{"formula": "nickel tin oxide (Ni2SnO4)", "sg": "Fd-3m", "xc": "r²SCAN+U", "maximum local magnetic moment [μ_B]": 1.70, "magnetisation μ0M [T]": 0.00, "energy by which FM order is favored over the best competing order [meV per magnetic atom]": -4}
{"formula": "intermetallic Mn2CoNi", "sg": "Fm-3m", "xc": "r2SCAN", "maximum local magnetic moment [μ_B]": 3.42, "magnetisation μ0M [T]": 2.20, "spin polarization ratio at the Fermi energy (absolute value) [%]": 74, "energy by which FM order is favored over the best competing order [meV per magnetic atom]": 165}
{"formula": "intermetallic MnRh3Al4", "sg": "Im-3m", "xc": "revTPSS", "maximum local magnetic moment [μ_B]": 1.49, "magnetisation μ0M [T]": 0.00, "spin polarization ratio at the Fermi energy (absolute value) [%]": 0.00, "energy by which FM order is favored over the best competing order [meV per magnetic atom]": -25}
{"formula": "lanthanum gold ruthenium oxide (LaAuRuO4)", "sg": "P2_1/m", "xc": "r2SCAN", "maximum local magnetic moment [μ_B]": 1.04, "magnetisation μ0M [T]": 0.00, "spin polarization ratio at the Fermi energy (absolute value) [%]": 0.00, "energy by which FM order is favored over the best competing order [meV per magnetic atom]": -5}
{"formula": "copper nickel oxide (CuNi2O4)", "sg": "Fd-3m", "xc": "r2SCAN", "maximum local magnetic moment [μ_B]": 0.82, "magnetisation μ0M [T]": 0.17, "spin polarization ratio at the Fermi energy (absolute value) [%]": 100}
{"formula": "scandium titanium arsenide (ScTiAs)", "sg": "P4/nmm", "xc": "r2SCAN", "remark": "the magnetic order is undecided", "maximum local magnetic moment [μ_B]": 0.41, "magnetisation μ0M [T]": 0.00, "spin polarization ratio at the Fermi energy (absolute value) [%]": 0.00, "energy by which FM order is favored over the best competing order [meV per magnetic atom]": -2}
{"formula": "VRu2O4F2", "sg": "Pc", "xc": "r²SCAN+U", "remark": "the magnetic order is undecided", "maximum local magnetic moment [μ_B]": 1.58, "magnetisation μ0M [T]": 0.00, "spin polarization ratio at the Fermi energy (absolute value) [%]": 0.00, "energy by which FM order is favored over the best competing order [meV per magnetic atom]": -3}
{"formula": "manganese tungsten oxide (Mn3WO6)", "sg": "R-3", "xc": "r2SCAN", "maximum local magnetic moment [μ_B]": 4.04, "magnetisation μ0M [T]": 0.00, "energy by which FM order is favored over the best competing order [meV per magnetic atom]": -33, "experiment": "Mn3WO6 (Ni3TeO6-type, R3): ordered moment 4.4 μB (for Mn, 5 K, neutron powder diffraction)"}
{"formula": "B2 cobalt monoaluminide", "sg": "Pm-3m", "xc": "r²SCAN+rVV10", "maximum local magnetic moment [μ_B]": 0.57, "magnetisation μ0M [T]": 0.00, "spin polarization ratio at the Fermi energy (absolute value) [%]": 0.00, "energy by which FM order is favored over the best competing order [meV per magnetic atom]": -20}
{"formula": "La2GaSi", "sg": "P21/m", "xc": "r2SCAN", "remark": "the magnetic order is undecided", "maximum local magnetic moment [μ_B]": 0.07, "magnetisation μ0M [T]": 0.00, "spin polarization ratio at the Fermi energy (absolute value) [%]": 5, "energy by which FM order is favored over the best competing order [meV per magnetic atom]": -1}
{"formula": "Mn2TeSe", "sg": "P-6m2", "xc": "r2SCAN", "maximum local magnetic moment [μ_B]": 4.33, "magnetisation μ0M [T]": 0.00, "energy by which FM order is favored over the best competing order [meV per magnetic atom]": -167}